scandium yttrium gallium phosphide (Sc2Y2GaP5) (space group R-3m, #166) | HSE | density of states within about 0.2 eV of the Fermi level: 0.090 states/eV per atom
Rh2BaGe4S6 (space group Pbca, #61), (010) surface, a half-occupied layer of Ba termination above S, from the bulk band edges | r²SCAN | surface electron affinity: 0.8 eV
rutile germanium dioxide (space group P4_2/mnm, #136), temperature: 300 | r²SCAN | lattice thermal conductivity along c at 300 K by the Boltzmann equation in r2SCAN: 62.24 W/(m K); vs expt.: GeO2 (P42/mnm): thermal conductivity 52.9 W/(m K) (film, 1100 nm, along c, 300 K, time-domain thermoreflectance)
neon (Ne) (space group Fm-3m, #225) | LDA+SOC | mean electron mass: 0.77 m_e; vs expt.: Ne (solid, Fm-3m): electron mass 0.5 m_e (from Wannier series of Xe impurity, impurity exciton spectra)
Ni2Si/BAs (001) | r2SCAN with HSE06 band edges (remark: this method failed a lab check: a barrier's change between two contacts on one III–V crystal; this method failed a lab check: a barrier's change between two nitrides or other such compounds on Si or Ge) | electron barrier: 1.31 eV | hole barrier: 0.455 eV
Ra2MgMoO6 (space group Fm-3m), at 600 K | r²SCAN | frequency below which heat is carried in 100 nm grains (50%): 66 cm-1 | frequency below which heat is carried in 100 nm grains (90%): 329 cm-1
titanium nickel germanide (TiNi5Ge) (space group P4/mmm, #123) | r²SCAN | field gradient Vzz (Ti): 0.25 ×10²¹ V/m² | field gradient's asymmetry (Ti): 0.00 | quadrupole coupling size (Ti): 1.48 MHz | highest NQR line (Ti): 0.318 MHz | field gradient Vzz (Ge): 1.81 ×10²¹ V/m² | field gradient's asymmetry (Ge): 0.00
francium silver americium bromide (Fr2AgAmBr6) (space group Fm-3m, #225) | r2SCAN+rVV10 | mean electron mass: 3.30 m_e
intermetallic LiMgCuSn (space group F-43m, #216) | HSE | energy of formation: -0.3 eV/atom
manganese iron indium oxide (MnFe3In4O12) (space group P6_3/mmc, #194) | r2SCAN+U | gain of a spin spiral over the lowest collinear order: 10.8 meV per magnetic atom | twist of the spin spiral: 358 ° per nm | period of the spin spiral: 10 Å | angle from collinear of the spiral's nearest spins that turn: 61 °
CoSiTe4 (space group P2/m) | r2SCAN+rVV10 | energy of formation: 0.1 eV/atom
SrMgPd2Si2 (space group P-3m1) | r²SCAN | width of hyperbolic range: 0.73 eV | mean interband ε2 from 800 to 2500 nm: 20
ordered MoS1.75Te0.25 (space group R3m, #160) | GGA-PBEsol | density of states within about 0.4 eV of the Fermi level: 0.582 states/eV per atom
KHf2S4 (space group P2/m) | r2SCAN+rVV10 | interband ε2 (3 eV): 7.9 | interband ε2 (5 eV): 3.0
CaNiSi2O6 (space group C2/c) | GW (G₀W₀@r2SCAN) | computed band gap with spin-orbit coupling: 6.18 eV | quasiparticle weight at valence top: 0.71 | quasiparticle weight at conduction bottom: 0.85
Ca3Au5Zn6 (space group Pmmn) | r²SCAN | states at the Fermi level per eV per atom of its element (Ca 3d): 0.44 | states at the Fermi level per eV per atom of its element (Au 5d): 0.054 | states at the Fermi level per eV per atom of its element (Zn 3d): 0.005